Calculated properties

GdAlO₃ perovskite (Pnma); HSE06+D3; compression modulus: 214 GPa [experimental value: bulk modulus 191 GPa (orthorhombic perovskite, single crystal, single-crystal XRD)]
TiV₂Si₆ (C222); r2SCAN; compression modulus: 175 GPa
Nb₃Co₂Al₃ (P6̄2m); PBEsol; compression modulus: 169 GPa
MgTi₂O₄ (I4₁/a); r2SCAN+U; compression modulus: 163 GPa
Y₂Co₅Sb₂ (P4/mmm); LDA; compression modulus: 131 GPa
MoCoNi₆ (Amm2); r2SCAN; compression modulus: 229 GPa
C₁₃H₁₂ClNO₂ (P1̄); r2SCAN+rVV10; compression modulus: 11 GPa
ScV₆Sn₆ (P6/mmm); r2SCAN; compression modulus: 128 GPa
BaV(SO₄)₂ (R3̄); r2SCAN+U; compression modulus: 59 GPa
Mg3Ir2In2 (P63/mmc); r2SCAN; compression modulus: 103 GPa
Ni7Ir3 (C2/m); r2SCAN; compression modulus: 247 GPa
Zr₄GeSb (P4/mcc); r2SCAN; compression modulus: 120 GPa